cubic Ti₂IrGa in F-43m; r²SCAN; formation energy relative to the convex hull 38 meV/atom; E_coh 5.55 eV/atom; D(E_F) 0.47 per eV per atom; Sommerfeld constant without mass enhancement 4.44 mJ/(mol K²); density ρ 9.93 g/cc; formation energy with SOC -0.712 eV/atom
tetragonal CaAgIn₅ in P4/mmm; r²SCAN; formation energy relative to the convex hull 26 meV/atom; E_coh 2.68 eV/atom; D(E_F) 0.45 per eV per atom; Sommerfeld constant without mass enhancement 7.35 mJ/(mol K²); density ρ 6.84 g/cc
orthorhombic Sc₃Ag₄Si₄ in Immm; r²SCAN; formation energy relative to the convex hull 73 meV/atom; E_coh 4.24 eV/atom; D(E_F) 0.24 per eV per atom; Sommerfeld constant without mass enhancement 6.2 mJ/(mol K²); density ρ 5.83 g/cc
tetragonal NbRu₄Ge₃ in I4/mmm; PBEsol+DMFT; coefficient of the T-linear term in the electronic heat capacity 17.256 mJ/(mol K²)
tetragonal barium titanium selenide (BaTiSe3) in P4mm; PBEsol+DMFT; coefficient of the T-linear term in the electronic heat capacity 1.620 mJ/(mol K²)
orthorhombic yttrium oxyfluoride (YOF) in Pnma; r²SCAN; phonon contribution to the entropy (T = 50 K) 3.3 J/(mol K); phonon contribution to the entropy (T = 100 K) 14.7 J/(mol K); phonon contribution to the entropy (T = 200 K) 42.0 J/(mol K); phonon contribution to the entropy (T = 298 K) 64.8 J/(mol K); phonon contribution to the entropy (T = 600 K) 111.6 J/(mol K); phonon contribution to the entropy (T = 1000 K) 148.8 J/(mol K)
Pr2TaNbO8 in C2; r2SCAN, quasi-harmonic to first order, at constant pressure, with the electrons' part, if any; C_P (r²SCAN, T = 300 K) 236 J/(mol K)
amorphous arsenic-tellurium-selenium (40 at.% As, 17 at.% Te and 43 at.% Se); r2SCAN+rVV10 (remark: a learned potential made the glass); phonon contribution to the entropy at room temperature 5.23 k_B per atom; ZPVE 24.5 meV/atom
hexagonal Cs₂KAs in P6₃/mmc; r2SCAN+rVV10; phonon contribution to the entropy (T = 50 K) 57.6 J/(mol K); phonon contribution to the entropy (T = 100 K) 114.4 J/(mol K); phonon contribution to the entropy (T = 200 K) 179.6 J/(mol K); phonon contribution to the entropy (T = 298 K) 218.8 J/(mol K); phonon contribution to the entropy (T = 600 K) 288.4 J/(mol K); phonon contribution to the entropy (T = 1000 K) 339.2 J/(mol K)
orthorhombic W₃NiB₃ in Cmcm; r²SCAN; formation energy relative to the convex hull 0.0 meV/atom; E_coh 7.17 eV/atom; D(E_F) 0.28 per eV per atom; Sommerfeld constant without mass enhancement 4.62 mJ/(mol K²); density ρ 14.85 g/cc; formation energy with SOC -0.425 eV/atom
tetragonal YPt₉In₂ in P4/mmm; r²SCAN; formation energy relative to the convex hull 1 meV/atom; E_coh 5.65 eV/atom; D(E_F) 0.73 per eV per atom; Sommerfeld constant without mass enhancement 20.5 mJ/(mol K²); density ρ 17.39 g/cc; formation energy with SOC -0.606 eV/atom
hexagonal TiZnAl in P6₃/mmc; PBEsol+DMFT; coefficient of the T-linear term in the electronic heat capacity 4.485 mJ/(mol K²)
cubic Mg₃Ga in Pm-3m; GGA-PBEsol; lowest optical phonon frequency at Γ (imaginary shown as negative) 135.3 1/cm; average linear thermal expansion coefficient at room temperature 26.05 ppm/K; heat-capacity-weighted average of the mode Grüneisen parameters at room temperature 1.774; molar heat capacity at constant pressure and 300 K 99.20 J/(mol K); S_298.15 137.48 J/(mol K)
cubic Hf₃NbCN₃ in Pm-3m; PBEsol+DMFT; coefficient of the T-linear term in the electronic heat capacity 6.872 mJ/(mol K²)
monoclinic CuNiO₂ in C2/m; r2SCAN+U; phonon contribution to the entropy (T = 50 K) 3.2 J/(mol K); phonon contribution to the entropy (T = 100 K) 16.4 J/(mol K); phonon contribution to the entropy (T = 200 K) 49.6 J/(mol K); phonon contribution to the entropy (T = 298 K) 78.4 J/(mol K); phonon contribution to the entropy (T = 600 K) 140.4 J/(mol K); phonon contribution to the entropy (T = 1000 K) 189.6 J/(mol K)
trigonal Ni₉BiSb₂O₃ in P-3m1, +3.6% shear strain between [0001] and [1-100]; PBEsol+DMFT; coefficient of the T-linear term in the electronic heat capacity 61.29 mJ/(mol K²)
tetragonal TmRh₄B₄ in P4₂/nmc; r²SCAN; formation energy relative to the convex hull 16 meV/atom; D(E_F) 0.45 per eV per atom; Sommerfeld constant without mass enhancement 9.54 mJ/(mol K²); density ρ 10.03 g/cc
Ti6GeBi2 in P-62m; r²SCAN; formation energy relative to the convex hull 12 meV/atom; E_coh 4.44 eV/atom; D(E_F) 0.58 per eV per atom; Sommerfeld constant without mass enhancement 12.33 mJ/(mol K²); density ρ 7.63 g/cc; formation energy with SOC -0.356 eV/atom
orthorhombic Zr₂PtIrSi₂ in Pmn2₁; r²SCAN; lowest optical phonon frequency at Γ (imaginary shown as negative) 86.91 1/cm; average linear thermal expansion coefficient at room temperature 7.641 ppm/K; heat-capacity-weighted average of the mode Grüneisen parameters at room temperature 2.022; molar heat capacity at constant pressure and 300 K 139.08 J/(mol K); S_298.15 176.82 J/(mol K)
monoclinic Rb₂In₂As₂O in C2/m, element: In; PBEsol, harmonic, at constant volume; PBEsol harmonic phonon heat capacity C_V at 298 K 165.9 J/(mol K)
manganese metasilicate clinopyroxene (MnSiO3); r2SCAN+U; phonon contribution to the entropy (T = 50 K) 5.0 J/(mol K); phonon contribution to the entropy (T = 100 K) 20.0 J/(mol K); phonon contribution to the entropy (T = 200 K) 54.5 J/(mol K); phonon contribution to the entropy (T = 298 K) 84.5 J/(mol K); phonon contribution to the entropy (T = 600 K) 154.0 J/(mol K); phonon contribution to the entropy (T = 1000 K) 212.5 J/(mol K) [observed: MnSiO3 (rhodonite (triclinic pyroxenoid), P-1): standard entropy = 100 J/(mol K) (298 K, adiabatic calorimetry)]
orthorhombic TiSi₂N₄ in Pnma; PET-MAD, harmonic, on a structure that the potential relaxed and DFT didn't; ω_upper/ω_lower of the lowest phonon gap (MLIP, 1 if none) 1.12; zero-point vibrational energy (ZPVE) from a machine-learning interatomic potential 100.0 meV/atom; S_vib (298 K, MLIP) 81.2 J/(mol K)
monoclinic ScAlNb₂O₈ in P2; GGA-PBEsol; ⟨ε_∞⟩ 5.297; average linear thermal expansion coefficient at room temperature 4.608 ppm/K; heat-capacity-weighted average of the mode Grüneisen parameters at room temperature 0.952; molar heat capacity at constant pressure and 300 K 220.3 J/(mol K); S_298.15 191.2 J/(mol K); n_∞ (orientational average) 2.301
orthorhombic TaRh₂ (001) in Cmcm, 3.9 Å film; PBEsol+DMFT; coefficient of the T-linear term in the electronic heat capacity 9.447 mJ/(mol K²)